DFT results

formula	symmetry	system	method	remark	result	expt.
Se	C2221	-	r2SCAN+rVV10	-	electron m* (∥ a) 0.78 mₑ; me* along c 0.78 mₑ; me*[010] 1.2 mₑ	-
SrPd2Zn2	I4/mmm	-	r2SCAN	-	atomic volume 19.9 A^3/atom	-
Nb3Rh2Ir3	Immm	-	r2SCAN	-	N(EF) with SOC 0.78 per eV per atom; cohesive energy Ec including the spin-orbit interaction 6.63 eV per atom	-
NaCr(SeO4)2	C2/m	-	r2SCAN	-	n-type DOS effective mass 4.6 mₑ; Nc at 300 K 2.5e+20 cm^-3; splitting between the lowest CB and the next like-spin CB 0.05 eV; effective mass of holes 8.4 mₑ; effective hole mass for density of states calculations 10 mₑ; effective DOS Nv (T = 300 K) 7.9e+20 cm^-3	-
Cu2SeS3	P21	-	r2SCAN+rVV10	-	smallest eigenvalue of the plasma frequency tensor 4.11 eV; intermediate-to-maximum principal plasma frequency ratio 0.99; integrated solar absorptance A_sol of an optically flat surface 55 %; visible light transmittance of a film 10 nm thick 73 %; plasmonic figure of merit −ε′/ε″ at 633 nm 0.00; 633 nm reflectivity 8 %	-
K2ZnCl4	I4/mmm	on the lattice of Rb2ZnCl4	HSE06	-	frequency of the lowest Γ-point optical mode (negative values denote imaginary frequencies) 40.01 cm-1	-
lithium cobalt arsenate (LiCoAsO4)	P21/m	-	r2SCAN+U	-	CBM effective mass 0.46 mₑ	-
ZnIn2GeN4	I-42m	Ga_Ge	the study of a defect (r2SCAN, against HSE06's band edges)	-	E_f(defect) at EF = (EV + EC)/2 for the most favorable chemical potentials 1.39 eV	-
YbCoC2	Amm2	-	r2SCAN	-	unscreened plasma frequency 1.65 eV; r.m.s. Fermi speed 1.67 ×10⁵ m/s; λ × ρ0 37.4 ×10⁻¹⁶ Ω m²; min. plasma freq. 1.35 eV; max. plasma freq. 1.83 eV; product of bulk resistivity and mean free path (ρ0λ) along the optimal axis 30.3 ×10⁻¹⁶ Ω m²	-
EuAg3P2S8	C2/c	-	r2SCAN	-	formation energy per atom -0.61 eV per atom	-
orthorhombic perovskite barium cerate	Pnma	-	r2SCAN	-	n(Ba 5p) per atom summed over filled states 5.9; mean energy of the filled barium 5p states measured from the valence band edge -10.72 eV; n(Ce 5d) per atom summed over filled states 1.5; mean energy of the filled cerium 5d states measured from the valence band edge -2.18 eV; n(Ce 4f) per atom summed over filled states 0.9; mean energy of the filled cerium 4f states measured from the valence band edge -0.91 eV	-
Cs2CdSnSe4	C2/c	temperature: 300	r2SCAN+rVV10	-	largest principal value of the r2SCAN BTE lattice thermal conductivity tensor at 300 K 0.34 W/(m·K); r2SCAN-BTE orientationally averaged lattice thermal conductivity at 300 K in the isotopically pure limit 0.30 W/(m·K); Γ_4ph/Γ_total of heat-carrying phonons at 300 K (r2SCAN, BTE) 22.1 %; cutoff MFP giving half of the total lattice thermal conductivity at 300 K by the BTE with the r2SCAN meta-GGA 21.6 nm; BTE-calculated LTC along the a axis at 300 K using r2SCAN 0.34 W/(m·K); lattice thermal cond. κ_latt ∥ b (T = 300 K, r2SCAN, Boltzmann eq.) 0.32 W/(m·K)	-
samarium disilicate (Sm2Si2O7)	P21/c	-	r2SCAN	-	atomic volume 12.0 A^3/atom	Sm2Si2O7 (P41): volume 12.43 Å³/atom (diffraction)
BaRh2As2	I4/mmm	on the lattice of BaRh2P2	LDA	-	near-Fermi-level density of states (DOS, window half-width ≈ 0.2 eV) 0.565 states/eV per atom	-
WFe4Al3	P4/mmm	-	r2SCAN	-	N(EF) with SOC 0.51 per eV per atom; cohesive energy Ec including the spin-orbit interaction 4.71 eV per atom	-
Cs3Rb3Zn2O5	Cm	-	r2SCAN	-	CBM effective mass 0.42 mₑ	-
Mg(0001) (P63/mmc) on a Li(110) (Im-3m) substrate	-	-	r2SCAN+rVV10	-	work of separation 1.18 J/m2; shortest interfacial contact distance 2.79 Å; ΔΦ (Mg relative to Li) 0.598 eV	-
W2MoO9	P2	temperature: 300	Boltzmann equation in the hybrid HSE06	-	HSE06-BTE ⟨κl⟩ at 300 K 4.93 W/(m·K); κL along the lowest-κ direction at 300 K (HSE06, BTE) 3.38 W/(m·K); ratio of κL along the most conductive direction to that along the least conductive at 300 K (Boltzmann transport, HSE06) 2.35; average phonon linewidth-to-frequency ratio at 300 K from the Boltzmann transport equation with HSE06 1.96 %; proportion of lattice thermal conductivity due to interband phonon tunnelling at 300 K (Boltzmann transport, HSE06) 10.08 %	-
Zr6VGa2	P-62m	-	r2SCAN	-	imaginary dielectric function ε2 (interband only) at 0.5 eV 51; imaginary dielectric function ε2 (interband only) at 0.75 eV 58; imaginary dielectric function ε2 (interband only) at 1 eV 46; imaginary dielectric function ε2 (interband only) at 1.25 eV 37; imaginary dielectric function ε2 (interband only) at 1.5 eV 31; imaginary dielectric function ε2 (interband only) at 2 eV 21	-
CaMg3Ga	P21/m	-	r2SCAN	-	formation energy per atom -0.21 eV per atom	-
melt-quenched amorphous W76Ni24	-	-	r2SCAN	a learned potential made the glass; some cells are partly ordered; this method failed its lab check	total thermal conductivity at 300 K 5.89 W/(m·K); κel(300 K) 5.30 W/(m·K); phonon contribution to the thermal conductivity at 300 K 0.59 W/(m·K)	-
TlRuF5	C2/c	-	HSE06	-	calculated direct band gap 2.42 eV	-
FrNa2AsS4	I-42m	(100) surface, 7.2 Å film	r2SCAN	-	surface electron affinity (EA) 3.11 eV	-
barium hexafluorogermanate (BaGeF6)	R-3m	(11-20) surface, terminated by 2 F over BaGeF2	r2SCAN	-	half the trace of the surface stress tensor (tensile positive) 0.7 N/m	-
AgSbO3	Pn-3	-	r2SCAN	-	G 37 GPa; elastic modulus 98 GPa	-
TlScP2Se7	C2	-	r2SCAN+rVV10 shifted to the HSE06 gap	-	calculated onset energy in excess of the band gap Eg 0.03 eV; absorption threshold for vertical transitions at α = 10 μm⁻¹ 2.72 eV; direct contribution to the absorption coefficient at 589 nm 0.00 per μm; maximum theoretical PV efficiency for a 0.5-micrometer-thick absorber (direct absorption only) 15.6 %	-
ZrPdGa	P63/mmc	-	PBEsol+DMFT	-	largest long-lived d-shell local moment in the paramagnetic state 0.011 μB; max. d-shell μ_inst 0.796 μB; effective mass enhancement 1.008	-
Hg3Zn5S5Se3	P3m1	neutral Se_i, 48-atom cell, from the pure elements	r2SCAN	-	defect formation enthalpy ΔHf 1.09 eV	-
CaMg5Zn2	Immm	-	r2SCAN	-	imaginary dielectric function ε2 (interband only) at 3 eV 7.0; imaginary dielectric function ε2 (interband only) at 5 eV 1.5	-
BaMgO2	Cmcm	Ba_Mg	HSE06	-	(+1/0) defect level above the top of the valence band 0.83 eV; (+1/0) defect level below the bottom of the conduction band 3.85 eV	-
rhombohedral CsGeCl3	R3m	-	r2SCAN+rVV10	-	average atomic basin volume of cesium from Bader analysis 39.7 Å³; average atomic basin volume of germanium from Bader analysis 16.9 Å³; average atomic basin volume of chlorine from Bader analysis 32.4 Å³	-
glassy ZrO2-BaO (molar ratio 81:19)	-	-	r2SCAN	a learned potential made the glass	zero-frequency dielectric constant 22.535	-